Simulation summary

We ran TASK on CsMnBiCl6 (cesium manganese bismuth chloride) in P312 (remark: doubtful) and found that its orientationally averaged effective hole mass (harmonic average) is 5.927 m₀.

We ran PET-OMat-S+D3(BJ) (machine-learned potential) on C6H14O5 in C2 (pressure: 3 GPa) and found that its frequency of the lowest Γ-point optical mode (negative values denote imaginary frequencies) is 111.1 cm⁻¹.

When EuCO3 in Pnma is calculated with DFT-r2SCAN, the average on-site harmonic force constant for europium is 105 N/m, the average on-site harmonic force constant for carbon is 875 N/m and the average on-site harmonic force constant for oxygen is 369 N/m.

We ran DFT (LDA) on the Pt-Zn-In compound PtZnIn in F-43m and found that its density of states within about 0.2 eV of the Fermi energy is 0.385 states/eV per atom and its average band velocity magnitude at EF is 10.55 10⁵ m/s.

We ran SG4 on AgAlTe2 (silver aluminum telluride) in P-4m2 and found that its mean atomic volume is 29.8 Å³ per atom. In the lab, AgAlTe2 (I-42d) shows a volume of 29.31 Å³/atom (diffraction).

When a (111) slab of Sr-Ir-Zn compound SrIr4Zn8 in I4/mmm is calculated with DFT-r2SCAN, the surface energy γ is 1.41 J m-2.

When BiGa2Rh4Nb4Sb in I-4 is calculated with DFT-HSE06, the E_form is -0.65 eV atom⁻¹.

When the (V_Ga–Hf_In) defect complex in InGaZnO4 (indium gallium zinc oxide) in P2/m (compositionally ordered alloy) is calculated with PBE0 (remark: Hf_In–v_Ga can rearrange into a lower defect; v_Ga(-2) can rearrange into a lower defect; v_Ga can rearrange into a lower defect), the association energy (Hf_In^+ + V_Ga^2- → (Hf_In–V_Ga)^-, energy released on pairing) is 0.90 eV.

We ran DFT-PBEsol on Ga5PAsSb3 in R3m (uniaxially strained by +0.5% along [11-20]) (remark: without LO-TO splitting) and found that its highest phonon wavenumber at q = 0 (without LO–TO splitting) is 338 cm⁻¹.

When FeRuRhSi in F-43m is calculated with DFT-r2SCAN, the Im ε_inter at ħω = 3 eV is 23 and the Im ε_inter at ħω = 5 eV is 9.0.

When CaC2 in I4/mmm is calculated with r2SCAN with spin–orbit coupling, the intrinsic thermopower at 900 K is -708 μV/K.

We ran DFT-HSE06 on Pb2MgSnTe4 (lead magnesium tin telluride) in R3m ((11-20)-plane biaxial strain: +2%, cell clamped out of plane) and found that its frequency of the lowest Γ-point optical mode (negative values denote imaginary frequencies) is 29.41 cm⁻¹.

When TmCoSi2 (thulium cobalt silicide) in Cmcm is calculated with PBEsol+DMFT at 600 K with a fixed double counting, paramagnetic (remark: 4f levels left out; 4f moments left out), the DMFT bandgap Eg in the PM phase is 0.0 eV, the DMFT mass renormalization is 1.13, the electronic specific heat coefficient γ per formula unit from dynamical mean-field theory is 4.8 mJ/(mol K²), the largest single-axis instantaneous local moment from dynamical mean-field theory is 1.32 μ_B and the largest PM-state long-lived site magnetic moment along one axis calculated with DMFT is 0.08 μ_B.

We ran ab initio molecular dynamics (r2SCAN, at a learned potential's melting point) on Li3TbAs2 (lithium terbium arsenide) in P-3m1 (remark: with its light atoms made heavier) and found that its atom-averaged self-diffusivity of the melt at the predicted melting point from first-principles molecular dynamics is 5.9 10⁻⁵ cm²/s.

We ran r2SCAN+rVV10 on a (100) slab of baddeleyite-type NbON and found that its surface energy γ is 1.59 J m-2.

When NiPtF6 (nickel platinum fluoride) in P-31c is calculated with r2SCAN+U, the average on-site harmonic force constant for nickel is 214 N/m, the average on-site harmonic force constant for platinum is 820 N/m and the average on-site harmonic force constant for fluorine is 170 N/m.

We ran DFT-r2SCAN on MgIn2HfO6 (magnesium indium hafnium oxide) in R3 and found that its most intense Raman peak is 459 cm⁻¹, its % of total integrated Raman intensity in the dominant peak is 14, its scattering efficiency of the strongest Raman-active phonon is 37 ×10⁻⁹ per cm per sr, its total Raman efficiency S_tot is 260 ×10⁻⁹ per cm per sr and its ⟨ε∞⟩ is 4.06.

We ran DFT-HSE06 on C20H24N6NiO4 in P-1 and found that its calculated bandgap energy is 2.91 eV.

When Zr2TiNi4Sb4 in I-42m (at 300 K) is calculated with DFT-r2SCAN, the frequency at 50% cumulative lattice thermal conductivity is 55 cm⁻¹ and the frequency at 90% cumulative lattice thermal conductivity is 145 cm⁻¹.

We ran DFT-r2SCAN on the Ca-Pd-In-Ga compound CaPd4In2Ga in R-3m and found that its mean atomic volume is 18.0 Å³ per atom.

We ran r2SCAN+rVV10 on BiGeSe in C2/m and found that its magnetic moment per atom is 0.00 μ_B/atom.

We ran r2SCAN+D3(BJ) on ReMo2S4Se2 in Cm (biaxially strained by -0.75% in the (001) plane) and found that its lattice parameter a is 12.49 Å, its b-axis length is 3.214 Å, its unit cell dimension c is 9.668 Å, its D_calc is 6.605 g/cm³, its mean nearest-neighbour distance is 2.413 Å and its distance from selenium to the closest atom in its first coordination shell is 2.528 Å.

We ran r2SCAN+rVV10 on the (001) surface of ZnSb2F12 in P-1 (ending in F over F, F and Sb) and found that its cleavage energy is 18.7 meV/Å^2 and its scalar surface stress ½ Tr f (positive if tensile) is 0.0 N/m.

When Ni5O8 in C2/m is calculated with r2SCAN+U, the shear elastic modulus is 78.0 GPa, the Young's modulus E is 203 GPa, the Poisson's ratio is 0.30, the D_calc is 5.69 g/cm³, the bulk modulus under hydrostatic loading is 158 GPa and the universal anisotropy is 1.3.